Calculated properties

When BaSr2Sc2O6 (space group I4/mmm) is calculated with HSE06, the calculated VBM–CBM gap is 3.4 eV.
Measurements on PbCu2O2 (C2/c) find a = 8.223, b = 8.289, c = 6.015 Å (diffraction, on the paper's own axes). When PbCu2O2 (space group C2/c) is calculated with AM05, the length of lattice vector a is 8.107 Å, the lattice parameter b is 8.249 Å, the c lattice constant is 6.040 Å and the β is 132.73 deg.
When Cd3VCl8 (space group R-3m) is calculated with HSE06, the calculated Eg (monolayer) is 3.52 eV.
We ran HSE06+SOC on CuHg2AlS4 (space group I-4) and found that its intrinsic σ/τ at 900 K is 0.0022 ×10¹⁸ per Ω m s.
When TmMgGa (space group P-62m) is calculated with linear response in r2SCAN, the dimensionless e-ph coupling constant is 0.09.
We ran HSE06 on In2Ga4O9 (space group P-3c1) and found that its calculated minimum vertical gap between the valence and conduction bands is 3.78 eV.
When Ge at the In position (GeIn) in Mg2InSbN4 (space group Pmn2_1) is calculated with a hydrogen-like model (on r2SCAN's band mass) (remark: a hydrogen-like estimate), the EC − ED (HSE06) is 0.03 eV and the deepest defect transition level measured from the nearer of the VBM and CBM (HSE06) is 0.03 eV.
When ErSeI (space group Pmmn) ((001) in-plane biaxial strain of -0.5%) is calculated with HSE06+D3(BJ) (remark: not the ground state; doubtful), the calculated VBM–CBM gap is 2.8 eV.
We ran r2SCAN+U on Mn2Sb2O7 (space group Fd-3m) and found that its absolute local spin moment on Mn including SOC is 4.31 μ_B.
We ran HSEsol on Ba4PBiO (space group I4mm) (applied [100]–[001] shear of +1.5%) and found that its softest optical mode frequency at q = 0 (negative if unstable) is 32.79 cm^-1.
When Ni4O5 (space group I4/m) is calculated with r²SCAN, the net magnetization is 0.0 μB per atom.
When Mg3Al8 (space group C2/m) is calculated with r²SCAN, the C46 is -2.2 GPa.
When Pb2Zn3S5 (space group R3m) (at 3 GPa) is calculated with HSE06, the atomic volume is 24 Å³/atom.
When O at the As position (OAs) in MgZnSn2As4 (space group I-4) (in the growth environment that most promotes this defect) is calculated with r2SCAN+rVV10 with HSE06 band edges (remark: further charges may be stable), the E_form (EF at midgap) is 3.05 eV.
When Y2CoIr (space group Fm-3m) is calculated with r²SCAN, the calculated band gap including spin-orbit coupling is 0.00 eV.
We ran r²SCAN on Lu2Al2S2F7 (space group I4/mmm) and found that its compression modulus is 104 GPa.
When BaAuGa (space group P213) is calculated with r²SCAN, the avg. on-site spring constant k of Ba is 46 N/m, the avg. on-site spring constant k of Au is 100 N/m and the avg. on-site spring constant k of Ga is 101 N/m.
We ran r2SCAN+rVV10 on K3SmHo2Te6 (space group C2/m) and found that its ΔHf is -1.7 eV/atom.
When NaCrSe2 (space group R-3m) (absolute temperature 600 K) is calculated with r²SCAN, the a-axis lattice thermal conductivity is 4.1 W/(m K), the b-axis lattice thermal conductivity is 4.1 W/(m K) and the κL,c is 1.4 W/(m K).
When Sr2Pd4CuAs3 (space group P-4m2) is calculated with r²SCAN, the strontium 4d density of states at the Fermi energy per eV per strontium atom is 0.36, the palladium 4d density of states at the Fermi energy per eV per palladium atom is 0.40, the copper 3d density of states at the Fermi energy per eV per copper atom is 0.13, the arsenic 4s density of states at the Fermi energy per eV per arsenic atom is 0.037 and the arsenic 4p density of states at the Fermi energy per eV per arsenic atom is 0.58.
We ran r2SCAN+rVV10 on Ba2FeSbS5 (space group Pnma) and found that its root-mean-square displacement of barium atoms along a at 298 K is 0.110 Å, its root-mean-square displacement of barium atoms along b at 298 K is 0.102 Å, its √⟨u_c²⟩ of Ba at 298 K is 0.113 Å, its root-mean-square displacement of iron atoms along a at 298 K is 0.101 Å, its root-mean-square displacement of iron atoms along b at 298 K is 0.102 Å and its √⟨u_c²⟩ of Fe at 298 K is 0.100 Å.
When CoNiRh4Ga2 (space group P4/mmm) is calculated with r²SCAN, the g(EF) is 0.38 per eV per atom.
We ran r2SCAN+rVV10 on C10H6CrO5 (space group P-1) and found that its H–O nearest-neighbor distance is 1.02 Å, its H–C nearest-neighbor distance is 1.08 Å, its C–O nearest-neighbor distance is 1.16 Å, its closest C–C contact distance is 1.40 Å and its Cr–C nearest-neighbor distance is 1.82 Å.
We ran r2SCAN+U on MnTiO3 (space group P-1) and found that its average on-site plus induced spin moment μs per Mn is 5 μ_B.